Simulation summary

NaIO3 in R3m by GW (G₀W₀@PBE) -> theoretical band gap E$_g$ 4.11 eV
Ca2Y2Rh3 in R-3m by r²SCAN -> theoretical band gap E$_g$ 0.00 eV
CoB in Cmcm by optPBE-vdW -> theoretical band gap E$_g$ 0.00 eV; vs experimental value: CoB (Pnma): band gap = 0 eV (a metal, no gap)
Rb2CdGeTe4 in I-42m by HSE -> theoretical band gap E$_g$ 1.30 eV
TaVO$_3$F$_4$ in Cc by r²SCAN -> theoretical band gap E$_g$ 3.58 eV
Sr$_2$GdWO$_6$ in C2/m by r2SCAN+U -> theoretical band gap E$_g$ 1.28 eV
half-Heusler ScNiSb by r2SCANh -> theoretical band gap E$_g$ 0.65 eV; vs experimental value: band gap = 0.38 eV (Arrhenius fit of resistivity)
Pm4O5Se in P-3m1, start: r²SCAN by GW (G₀W₀@r2SCAN) (remark: 4f levels left out) -> theoretical band gap E$_g$ 4.07 eV
Cs$_2$MgIBr$_3$ in Immm, at 1.5 GPa by SCAN0 -> theoretical band gap E$_g$ 5.55 eV
Rh$_5$Fe in P4/mmm by WC -> theoretical band gap E$_g$ 0.00 eV
GaGeO$_3$ in P$\bar{3}$1m by DD-RSH-CAM with spin-orbit coupling -> theoretical band gap E$_g$ 5.37 eV
Ra$_3$Y$_2$MoO$_9$ in P$\bar{3}$m1 by r²SCAN -> theoretical band gap E$_g$ 2.32 eV
Sn2NbCl8 in C2/m by r2SCAN+rVV10 -> theoretical band gap E$_g$ 0.50 eV
Tl6WO12 in R-3 by r2SCAN0 -> theoretical band gap E$_g$ 2.38 eV
BaAlF$_5$ in P2$_1$2$_1$2$_1$ by HSE -> theoretical band gap E$_g$ 10.01 eV
YRh$_5$InAs$_2$ in P4/mmm by r²SCAN -> theoretical band gap E$_g$ 0.00 eV